Computed values

With r2SCAN+U, we obtain for FePaTcO6 [P-31c] an effective density of valence states at 300 K of 4.2e+20 per cm³, a distance to the next valence band of its spin of 0.00 eV and a distance to the valence top of the other spin of 1.13 eV.

Calculations on CdMgSe2 [P3m1] with r²SCAN (remark: signs depend on the cell's orientation) yield a second-harmonic coefficient (d33) of -10.7 pm/V, a second-harmonic coefficient (d22) of -7.35 pm/V and a second-harmonic coefficient (d31) of 4.19 pm/V.

With r²SCAN, we obtain for AlAu6Ti2 [P42/mnm] a mean interband ε2 from 800 to 2500 nm of 37.

Calculations on cubic potassium cadmium fluoride with r²SCAN yield an electron density of states mass of 0.47 m_e, an effective density of conduction states at 300 K of 8.1e+18 per cm³, a distance to the next conduction band of 4.95 eV, a hole mass of 1.0 m_e, a hole density of states mass of 6.9 m_e and an effective density of valence states at 300 K of 4.6e+20 per cm³.

Calculations on ZnCd4Te5 [R3m] with r2SCAN+rVV10 yield a rms displacement at 298 K (Cd, c) of 0.156 Å, a rms displacement at 298 K (Cd, perpendicular to c) of 0.159 Å, a rms displacement at 298 K (Zn, c) of 0.138 Å, a rms displacement at 298 K (Zn, perpendicular to c) of 0.142 Å, a rms displacement at 298 K (Te, c) of 0.132 Å and a rms displacement at 298 K (Te, perpendicular to c) of 0.134 Å.

With r²SCAN, we obtain for Ir3Rh3Ti2 [Pmmm] a nearest neighbours (Rh–Ir) of 2.71 Å, a nearest neighbours (Rh–Rh) of 2.71 Å and a nearest neighbours (Ti–Ir) of 2.71 Å.

With r2SCAN+rVV10 with HSE06 band edges, we obtain for Sn on Hg's site in Rb2Hg2SnTe4 [C2/m] (remark: further charges may be stable) a transition level above valence band (+2/0) of 0.18 eV and a transition level below conduction band (+2/0) of 0.57 eV.

With r²SCAN, we obtain for Cu3LuBa2O6 [P4/mmm] a volume of 14.5 Å³/atom. Experiment gives it a volume of 14.55 Å³/atom (diffraction).

With r2SCAN with spin–orbit coupling, we obtain for InAgTeSe [I212121] (remark: The undoped crystal's own electrons and holes change the coefficient by 10 μV/K or more up to 10¹⁸ per cm³ at 600 K and up to 10¹⁹ at 900 K, and the second set's often at heavier doping and lower temperature too. Those values, of which some even have their sign reversed, hang on the gap, and on giving electrons and holes the same relaxation time. r2SCAN usually makes a gap too narrow. HSE06 gives these bands a gap of 0.81 eV) a undoped Seebeck coefficient (c, 300 K) of -510 μV/K, a undoped Seebeck coefficient (c, 600 K) of -259 μV/K and a undoped Seebeck coefficient (c, 900 K) of -178 μV/K.

Calculations on Cu2AgCaF8 [I-4] with r2SCAN+U yield a mean Bader basin volume (Ag) of 14.0 Å³, a mean Bader basin volume (Ca) of 11.2 Å³, a mean Bader basin volume (Cu) of 11.2 Å³ and a mean Bader basin volume (F) of 13.2 Å³.

Calculations on B3AlP3As [Amm2] (at 4.5 GPa) with HSE yield a theoretical smallest direct gap of 0.636 eV.

Calculations on Cr2CuN [Pmmn] with PET-OMat-S (machine-learned potential) yield a volume of 10.3 Å³/atom.

Calculations on GeTe2O6 [P21/c] with r²SCAN yield a strongest infrared line of 661 cm-1, a strongest infrared line's intensity of 1388 km/mol, a total infrared intensity of 6393 km/mol and a highest polar longitudinal frequency of 798 cm-1.

Calculations on Al_Zn in Al2ZnGeN4 [I-42m] (atomic chemical potentials pinned by the products of host decomposition) with r2SCAN with HSE06 band edges yield a formation energy with Fermi level at valence band top (charge +1) of -2.06 eV and a formation energy with Fermi level at valence band top (charge 0) of 2.12 eV.

With HSE06 with spin–orbit coupling, we obtain for the InxGa1−xAs (x = 0.1875)–GaAs1−xSbx (x = 0.1875) heterointerface, coherently strained to (001)-oriented In0.5Ga0.5P an electron barrier from the first layer into the second of 0.180 eV, a hole barrier from the first layer into the second of -0.226 eV, a theoretical first layer's gap of 1.030 eV and a theoretical second layer's gap of 0.984 eV.

Calculations on C13H18O2 [P-1] with r2SCAN+rVV10 shifted to the HSE06 gap yield a refractive index at 589 nm (at 29° from b) of 1.63, a refractive index at 589 nm (nearly perpendicular to the ab plane) of 1.67 and a refractive index at 589 nm (at 30° from a) of 1.70.

With r2SCAN+rVV10, we obtain for Ba2AuTe2F2 [P-4m2] a states at Fermi level with spin-orbit coupling of 0.40 per eV per atom.

With r²SCAN, we obtain for In7Au3La [R-3c] an interband ε2 (3 eV) of 16 and an interband ε2 (5 eV) of 3.7.

Calculations on Al4Ga2N3As3 [Cm] with HSE yield a volume of 16.0 Å³/atom.

Calculations on AcYO2Se [P4mm] (T = 600 K) with r²SCAN yield a lattice thermal conductivity within one 100 nm grain (a) of 5.3 W/(m K), a lattice thermal conductivity within one 100 nm grain (b) of 5.3 W/(m K) and a lattice thermal conductivity within one 100 nm grain (c) of 1.9 W/(m K).

Calculations on SnCdPAs [I212121] ((100)-plane biaxial strain: +2%) with PET-OMAD-S (machine-learned potential) yield a lowest optical phonon at the zone centre (negative if imaginary) of 51.90 cm⁻¹.

With r²SCAN, we obtain for NiMgSi2 [P21/m] (remark: metallic, and in good metals electrons carry most of the heat) an electronic thermal conductivity by Wiedemann Franz at 300 K of 58 W/(m K), a bulk over shear modulus of 2.37, a longitudinal sound speed of 6.74 km/s, a transverse sound speed of 3.50 km/s, a mean sound speed of 3.92 km/s, a Debye temperature of 476 K and a minimum lattice thermal conductivity of 1.3 W/(m K).

With r²SCAN, we obtain for Ga5Au2Sr [C2/m] an interband ε2 (0.5 eV) of 66, an interband ε2 (0.75 eV) of 50, an interband ε2 (1 eV) of 41, an interband ε2 (1.25 eV) of 42, an interband ε2 (1.5 eV) of 40 and an interband ε2 (2 eV) of 29.

Calculations on BaCaAu3 [Cmcm] with r²SCAN yield a mean Bader basin volume (Ba) of 25.9 Å³, a mean Bader basin volume (Ca) of 14.9 Å³ and a mean Bader basin volume (Au) of 31.6 Å³.